Simulation summary

Experimentally, TmPO4 (I41/amd) has a highest zone-centre phonon of 1061 cm⁻¹ (295 K, micro-Raman). We ran vdW-DF3-opt2 on TmPO4 (I41/amd) (remark: without LO-TO splitting) and found that its top zone-centre optical mode is 1038 cm-1. When CaSe2O5 (C2/c) is calculated with r²SCAN, the hole effective mass m_h* at 6° from the (001) normal is 2.5 m0, the m* of holes at 6° from the a-axis is 5.9 m0 and the m*_h,b is 9.1 m0. We ran PBEsol on intermetallic YMn3Ga9 (C2/m, no. 12) (+1.5% uniaxial strain along [001]) and found that its maximum distance from Mn to its first-shell neighbors is 2.703 Å and its average transverse strain is -0.528 %. When Fe on Ga's site in amorphous Ga2O3 is calculated with HSE06 (remark: this method missed its lab check; a learned potential made the glass; often inside a band), the 1σ site-to-site variation in the vertical trap level above E_V, charge state change 0 to +1 is 0.15 eV and the 1σ site-to-site variation in the vertical trap level above E_V, charge state change 0 to -1 is 0.17 eV. When the yttrium iridium gold silicide Y2Ir3AuSi4 (P-4m2, no. 115) is calculated with r²SCAN, the ⟨q_Bader⟩(Y) is 1.81 e, the ⟨q_Bader⟩(Ir) is -2.15 e, the ⟨q_Bader⟩(Au) is -0.97 e and the ⟨q_Bader⟩(Si) is 0.95 e. When intermetallic Sr2NiCuGa2 (Ibam, no. 72) is calculated with r²SCAN, the Ni 3d electron count per atom (filled states) is 8.9, the Ni 3d-band center vs. E_F (occupied states) is -1.77 eV, the Cu 3d electron count per atom (filled states) is 9.7, the Cu 3d-band center vs. E_F (occupied states) is -3.30 eV, the Ga 4s electron count per atom (filled states) is 1.5 and the Ga 4s-band center vs. E_F (occupied states) is -6.35 eV. We ran r²SCAN+rVV10 on CrTeS4 (P2/m, no. 10) (at 600 K) and found that its lattice component of thermal conductivity (κ_l) is 5.9 W/m-K, its κ_L (isotopically pure) is 5.9 W/m-K, its lattice thermal conductivity κ_L for 100 nm grains is 4.1 W/m-K, its phonon thermal diffusivity D_ph is 3.1 mm²/s, its volumetric heat capacity at constant volume is 1.92 MJ/(m³ K) and its heat-capacity-weighted mean anharmonic linewidth relative to frequency (%) is 2.2. When C54 TiGe2 (Fddd, no. 70) is calculated with r²SCAN, the mean CLTE (100 K) is 7.7 10⁻⁶/K, the mean CLTE (200 K) is 11.4 10⁻⁶/K, the mean CLTE (300 K) is 12.4 10⁻⁶/K, the mean CLTE (400 K) is 12.9 10⁻⁶/K, the mean CLTE (500 K) is 13.1 10⁻⁶/K and the mean CLTE (700 K) is 13.3 10⁻⁶/K.